Computed values

| Compound | Symmetry | experiment | Method | Result |
|---|---|---|---|---|
| uranic oxide (UO₃) | P2₁2₁2₁ | UO3 (P21): band gap 2.17 eV (experimental value quoted from Idriss); UO3 (phase not stated): band gap 2.3 eV | r2SCAN | calculated direct band gap 2.31 eV; calculated SOC-corrected band gap 1.82 eV |
| C₁₀H₈Cl₂HgN₂S₂ | C2/c | - | HSE06 | calculated direct band gap 4.43 eV; calculated SOC-corrected band gap 4.40 eV; calculated minimum direct band gap with spin-orbit coupling 4.43 eV |
| La5O5(O2)3 | Cm | - | r2SCAN | calculated direct band gap 0.46 eV |
| Be₂HgTe₅Zn₂ | I4̄m2 | - | HSE06 | calculated direct band gap 1.98 eV; calculated SOC-corrected band gap 1.71 eV |
| AgGaTe₃Zn | Cm | - | HSE06 | calculated direct band gap 0.98 eV; calculated SOC-corrected band gap 0.83 eV; calculated minimum direct band gap with spin-orbit coupling 0.83 eV |
| Mg3Te2Se | Cc | - | HSE06 | calculated direct band gap 3.20 eV; calculated SOC-corrected band gap 2.98 eV; calculated minimum direct band gap with spin-orbit coupling 2.98 eV |
| barium nickel tantalate (Ba₃NiTa₂O₉) | P3̄m1 | - | HSE06 | calculated direct band gap 5.10 eV |
| GePbS₃ | P2₁/c | band gap 2.57 eV (monoclinic), band gap 2.4 eV (monoclinic) | HSE06 | calculated direct band gap 2.88 eV; calculated SOC-corrected band gap 2.63 eV; calculated minimum direct band gap with spin-orbit coupling 2.65 eV |